Computed values

With DFT-PBEsol, we obtain for LuCoPO (space group P4/nmm, #129) (-1.5% equibiaxial strain in (001)) (remark: without LO-TO splitting) a highest zone-center phonon frequency of 588 cm⁻¹.

With r2SCAN+U, we obtain for LiNiRhO4 (space group Imma, #74) a site moments (Ni) of 1.24 μB and a site moments (Rh) of -0.63 μB.

With DFT-r2SCAN, we obtain for RhPtZn6 (space group Pmm2, #25) a states at Fermi level with spin-orbit coupling of 0.30 per eV per atom and a cohesive energy with spin-orbit coupling of 2.78 eV/atom.

With r2SCAN+rVV10, we obtain for a (4 0 -1)-oriented Ag2HfTe3 surface (space group C2/m, #12) (Te-terminated, with half a plane of Ag and Te beneath) an outer atoms move out from slab middle (Te) of 0.08 Å.

With DFT-HSE06, we obtain for cubic perovskite lead hafnate a calculated band gap of 3.55 eV. Measurements on PbHfO3 (perovskite, Pbam) find a band gap of 3.4 eV (optical measurement).

With DFT-r2SCAN, we obtain for rubidium chlorate (space group R3m, #160) (remark: signs depend on the cell's orientation) a piezoelectric stress coefficient (e15) of -0.11 C/m², a piezoelectric stress coefficient (e22) of 0.05 C/m², a piezoelectric stress coefficient (e31) of -0.09 C/m² and a piezoelectric stress coefficient (e33) of -0.38 C/m².

Calculations on Ga4O5 (space group P21, #4) with DFT-r2SCAN yield a calculated least direct gap of 2.38 eV.

With r2SCAN+rVV10, we obtain for Y3Sb2As (space group P-3m1) a unscreened plasma energy of free electrons of 2.26 eV, a lowest plasmon of 15.47 eV, a sunlight absorbed by an opaque piece of 61 %, a daylight through a 10 nm film of 35 %, a width of hyperbolic range of 0.00 eV and a mean interband ε2 from 800 to 2500 nm of 8.3.

Calculations on SrCaBi4O8 (space group Cm, #8) with rev-vdW-DF2 yield a calculated band gap of 2.45 eV.

With r2SCAN+U+rVV10, we obtain for manganese(IV) sulfate (space group C2/m, #12) a shear modulus of 13.5 GPa, a Young's modulus of 34.1 GPa, a Poisson ratio of 0.27, a density of 3.02 g/cm³, a hydrostatic bulk modulus of 16.4 GPa and a universal anisotropy index of 10.

With r2SCAN+rVV10 with HSE06 band edges, we obtain for Zr on Sc's site in Sc2CF2 (space group P-3m1) (in the growth that favours it most) a formation energy with Fermi level at valence band top (charge +1) of -0.81 eV and a formation energy with Fermi level at valence band top (charge 0) of 1.03 eV.

With DFT-r2SCAN, we obtain for Mg5Ni3 (space group C2/c, #15) a states at the Fermi level of 0.42 per eV per atom.